Simulation summary

With WC, we obtain for PdAuGaSb (P3m1) a calculated bandgap of 0.00 eV.
Calculations on HoMgSiH (P4/nmm) with HSE06 (remark: 4f levels left out) yield a calculated bandgap of 0.00 eV.
With LDA, we obtain for AlBAs₂ (P4̄m2) (at 6 GPa) a calculated bandgap of 0.49 eV.
Calculations on PbIF (P4/nmm) with G0W0 with spin-orbit coupling yield a calculated bandgap of 3.04 eV.
Calculations on ordered Mg₀.₅Zn₀.₅Te (P4̄m2) (+1% biaxial strain in the (001) plane, other dimensions held) with PBE+D3 yield a calculated bandgap of 1.43 eV.
Calculations on Ta₃I₄Cl₃ (Pa3̄) with HSE06 yield a calculated bandgap of 1.72 eV.
With GW (G0W0@PBE), we obtain for fluorite CdF2 (Fm-3m) a calculated bandgap of 5.47 eV. Experiment gives it a band gap of 8.0 eV (approximate value).
Calculations on B₃As₂Bi (P3m1) (on the lattice of B3As2Sb) with optB86b-vdW yield a calculated bandgap of 0.26 eV.
With r²SCAN+rVV10, we obtain for KGeBrF₂ (P2₁) a calculated bandgap of 4.02 eV.
Calculations on HfWO₅ (Pmn2₁) (-1% uniaxial strain along [100]) with HSE06@PBE yield a calculated bandgap of 2.54 eV.
With PBEsol, we obtain for the (010) surface of BaSbBr (Fdd2) (10.2 Å film) a calculated bandgap of 0.43 eV.
Calculations on Li₃PS₄ (R3m) with DD-RSH-CAM yield a calculated bandgap of 3.84 eV.
With HSE06, we obtain for RbNaCoH5 (Pmmm) a calculated bandgap of 2.79 eV.
Calculations on CaPrAlO4 (I4mm) with HSE06 (remark: 4f levels left out) yield a calculated bandgap of 4.54 eV.
Calculations on AgCuIn2 (P3m1) with r²SCAN+SOC yield a calculated bandgap of 0.00 eV.
Calculations on pyrite-type RhTe₂ with PBE yield a calculated bandgap of 0.00 eV. As measured, it has a band gap of 0 eV (a metal, no gap).
With PBEsol, we obtain for LaAuGe (P6₃mc) (+1.5% biaxial strain in the (0001) plane, other dimensions held) a calculated bandgap of 0.00 eV.
Calculations on double perovskite Ba₂ScNbO₆ with HSE06+D3 yield a calculated bandgap of 4.34 eV.
Calculations on ZrSeS₂ (P2₁/m) with HSE06 yield a calculated bandgap of 1.28 eV.
Calculations on spinel CdIn2O4 (Fd-3m) with HSE06@PBE yield a calculated bandgap of 2.42 eV.
Calculations on the (10-10) surface of ZrN (P63/mmc) (8.2 Å film) with PBE yield a calculated bandgap of 0.00 eV. When bulk ZrN (phase not stated) is measured, the band gap is 0 eV (metallic, no gap).
Calculations on HfNb2V3N6 (P3m1) (+1% uniaxial strain along [11-20]) with PBE yield a calculated bandgap of 0.00 eV.
Calculations on ordered CsCaBr₀.₅Cl₂.₅ (I422) with G0W0 with spin-orbit coupling yield a calculated bandgap of 8.00 eV.
With GFN1-xTB (tight binding), we obtain for anatase (TiO₂) (at 3 GPa) a calculated bandgap of 1.72 eV. In the lab, TiO2 (anatase, I41/amd) at ambient pressure shows a band gap of 3.2 eV.
Calculations on Li₂CN₂ (I4/mmm) (-3% biaxial strain in the (001) plane) with LDA yield a calculated bandgap of 3.54 eV.
With HSE06@PBE, we obtain for the GeSi₂N₄ (010) surface (P2₁/m) (5.9 Å film) a calculated bandgap of 2.86 eV.
Calculations on zinc-blende GaAs (+2.4% uniaxial strain along [110]) with HSE06@PBE yield a calculated bandgap of 1.03 eV. In the lab, unstrained GaAs (sphalerite, F-43m) shows a band gap of 1.43 eV (at Γ).
Calculations on InAlMgO4 (R3m) with HSE06+D4 yield a calculated bandgap of 4.06 eV.
Calculations on LiBeP (P4/nmm) with LDA yield a calculated bandgap of 1.08 eV.
With revTPSS, we obtain for α-Ti (P6₃/mmc) a calculated bandgap of 0.00 eV. In experiments on it, the band gap is 0 eV (a metal, no gap).
Calculations on AlB₃N₄ (P4̄3m) (+3.38% shear strain between [110] and [001]) with SCAN yield a calculated bandgap of 3.97 eV.
Calculations on Lu₃SeI₇ (P3m1) with HSE06 yield a calculated bandgap of 3.41 eV.